Simulation summary

[GGA-PBEsol] RuO2 (P42/mnm), (001) biaxial strain, ε = +1%: resistivity times mean free path, ρλ (along c) = 11.04 10⁻¹⁶ Ω m², energy relative to the unstrained cell = 2.722 meV/atom, mean in-plane stress, positive in tension = 4.067 GPa
[r2SCAN meta-GGA] B2 HfRu: volume = 16.9 Å³ per atom; vs expt.: volume = 16.90 Å³/atom (diffraction)